tetragonal RaCeMn<sub>2</sub>O<sub>5</sub> (P4/mmm) / r2SCAN+U / mean Bader basin volume V<sub>Bader</sub> of Ra 25.0 Å³ / mean Bader basin volume V<sub>Bader</sub> of Ce 16.2 Å³ / mean Bader basin volume V<sub>Bader</sub> of Mn 9.9 Å³ / mean Bader basin volume V<sub>Bader</sub> of O 13.0 Å³
monoclinic FePdBr<sub>7</sub> (Pc) / r2SCAN+U+rVV10 / formation energy from the elements -0.35 eV atom⁻¹
trigonal K<sub>3</sub>LiPu<sub>2</sub>O<sub>9</sub> (P-3m1) / r2SCAN / E above hull 44 meV atom⁻¹ / cohesive energy (E<sub>coh</sub>) 4.72 eV atom⁻¹ / ρ<sub>calc</sub> 5.79 g cm⁻³ / formation energy E<sub>f</sub> calculated with spin–orbit coupling (SOC) -2.383 eV atom⁻¹
orthorhombic TiOF<sub>2</sub> (C222<sub>1</sub>), absolute temperature 300 K / r2SCAN+rVV10 / κ<sub>L</sub> along a 4.6 W m-1 K-1 / κ<sub>ph</sub> ∥ b 2.8 W m-1 K-1 / lattice thermal conductivity along [001] 6.7 W m-1 K-1
Cs2LiScCl6 (R-3m) / r2SCAN+rVV10 / shear modulus μ 14.3 GPa / elastic modulus 35.8 GPa / Poisson's ratio (μ) 0.25 / ρ<sub>calc</sub> 3.28 g cm⁻³ / modulus of hydrostatic compression 24.2 GPa / universal elastic anisotropy (A<sub>U</sub>) 0.11
spinel Sn3N4 (Fd-3m) / PBE0 / a-axis lattice constant 8.996 angstrom [observed: a = 9.033 Å (powder X-ray diffraction)]
triclinic Bi<sub>6</sub>RuO<sub>12</sub> (P-1) / r2SCAN / formation energy from the elements -1.21 eV atom⁻¹
hexagonal Y<sub>3</sub>CuGa<sub>3</sub>Sn<sub>2</sub> (P-62m) / r2SCAN / optical dielectric constant (real part, 633 nm) 7.8 / imaginary part of the relative permittivity at 633 nm 23
Ba2RhPdBi4 (Amm2) / r2SCAN+rVV10 / NN Rh–Bi separation 2.65 angstrom / NN Pd–Bi separation 2.71 angstrom / NN Ba–Bi separation 3.67 angstrom
monoclinic MgZnS<sub>2</sub> (Cm) / r2SCAN / bulk/shear modulus ratio 2.56 / longitudinal wave velocity 5.86 km/s / v<sub>t</sub> 2.97 km/s / mean acoustic wave velocity 3.33 km/s / Debye temperature T<sub>D</sub> 358 K / minimum lattice thermal conductivity 0.86 W m-1 K-1
a-Hf0.49Zr0.29Al0.22Ox / r2SCAN+rVV10 (remark: a learned potential made the glass) / electronic dielectric constant 4.18 / static relative permittivity 18.9
monoclinic BiTe<sub>2</sub> (C2/m) / r2SCAN + SOC (remark: The undoped crystal's own electrons and holes change the coefficient by 10 μV/K or more up to 10¹⁹ per cm³ at 300 K, up to 10¹⁹ at 600 K and up to 10²⁰ at 900 K, and the second set's often at heavier doping and lower temperature too. Those values hang on the gap, and on giving electrons and holes the same relaxation time. r2SCAN usually makes a gap too narrow. HSE06 gives these bands a gap of 0.15 eV) / intrinsic carrier conc. (T = 300 K) 1.1e+18 cm^-3 / intrinsic carrier conc. (T = 600 K) 8.6e+18 cm^-3 / intrinsic carrier conc. (T = 900 K) 3.3e+19 cm^-3